{"compound": "TlGaHfBr6", "space_group": "#163", "method": "r2SCAN+rVV10", "nearest neighbours (Hf–Br) [Å]": 2.61, "nearest neighbours (Ga–Br) [Å]": 3.04, "nearest neighbours (Tl–Br) [Å]": 3.25}
{"compound": "cubic diamond (C)", "system": "phosphorus–carbon complex (P_C–C_i)", "method": "hybrid DFT (HSE06)", "remark": "the host may rearrange around P_C–C_i(-1)", "binding energy (positive if they attract) (Fermi level at mid-gap) [eV]": 2.06, "binding energy (positive if they attract) (Fermi level at the conduction band's bottom) [eV]": 5.77}
{"compound": "InAl2NP2", "space_group": "Imm2", "system": "-1.5% biaxial strain in the (001) plane", "method": "PBE0-1/3", "theoretical band gap [eV]": 2.92}
{"compound": "BaTiP2S8", "space_group": "#147", "system": "ε_biax = +1.5% in the (0001) plane", "method": "PET-OMat-S+D3(BJ) (machine-learned potential)", "energy relative to the unstrained cell [meV/atom]": 2.599, "mean in-plane stress, positive in tension [GPa]": 1.331}
{"compound": "Y2In2AlSn3", "space_group": "#47", "method": "DFT (r2SCAN)", "permittivity at 633 nm (ε1)": -16, "permittivity at 633 nm (ε2)": 24}
{"compound": "C22H17N", "space_group": "#5", "method": "r2SCAN+rVV10", "distance to the next valence band [eV]": 1.00}
{"compound": "MgCdZn2Te4", "space_group": "#121", "system": "p-type conduction", "method": "HSE06 + SOC", "Seebeck coefficient at 600 K (doping 1e+18 per cm³) [μV/K]": 575, "Seebeck coefficient at 600 K (doping 1e+19 per cm³) [μV/K]": 379, "Seebeck coefficient at 600 K (doping 1e+20 per cm³) [μV/K]": 194, "Seebeck coefficient at 600 K (doping 1e+21 per cm³) [μV/K]": 67}
{"compound": "LaRhGe", "space_group": "P63/mmc", "system": "(11-20) surface, 4.2 Å film", "method": "MACE-MPA-0 (machine-learned potential)", "surface energy [J/m2]": 1.00}
{"compound": "monolayer MoTe2 on AuIn2(111)", "method": "r2SCAN+rVV10 with HSE06 band edges", "remark": "this method failed a lab check: a barrier's change between two contacts, against spectra", "electron barrier [eV]": 0.539, "hole barrier [eV]": 0.837}
{"compound": "wurtz-kesterite Li2ZnSnS4", "system": "p-type conduction", "method": "r2SCAN + SOC", "Seebeck coefficient at 900 K (doping 1e+18 per cm³) [μV/K]": 754, "Seebeck coefficient at 900 K (doping 1e+19 per cm³) [μV/K]": 556, "Seebeck coefficient at 900 K (doping 1e+20 per cm³) [μV/K]": 359, "Seebeck coefficient at 900 K (doping 1e+21 per cm³) [μV/K]": 173}
{"compound": "Nb3SnB2", "space_group": "#194", "method": "DFT (r2SCAN)", "states at the Fermi level per eV per atom of its element (Nb 4d)": 0.49, "states at the Fermi level per eV per atom of its element (Sn 5s)": 0.007, "states at the Fermi level per eV per atom of its element (Sn 5p)": 0.13, "states at the Fermi level per eV per atom of its element (B 2p)": 0.055}
{"compound": "InGa2AlAs4", "space_group": "#38", "method": "DFT-PBEsol", "formation energy [eV/atom]": -0.29}
{"compound": "Li2RuF6", "space_group": "#136", "system": "at 300 kelvin", "method": "DFT (r2SCAN)", "frequency below which heat is carried (50%) [cm-1]": 70, "frequency below which heat is carried (90%) [cm-1]": 222}
{"compound": "C9H14EuN3O10S3", "space_group": "P-1", "method": "r2SCAN+rVV10", "mean Bader basin volume (N) [Å³]": 14.7, "mean Bader basin volume (H) [Å³]": 3.4, "mean Bader basin volume (Eu) [Å³]": 14.5, "mean Bader basin volume (C) [Å³]": 6.6, "mean Bader basin volume (O) [Å³]": 16.3, "mean Bader basin volume (S) [Å³]": 24.9}
{"compound": "InSb", "method": "r2SCAN+rVV10", "volume [Å³/atom]": 34.6, "expt.": "volume = 34.12 Å³/atom (diffraction)"}
{"compound": "Ir2Cu4Al9", "space_group": "P-3m1", "method": "DFT-PBEsol", "theoretical band gap [eV]": 0.00}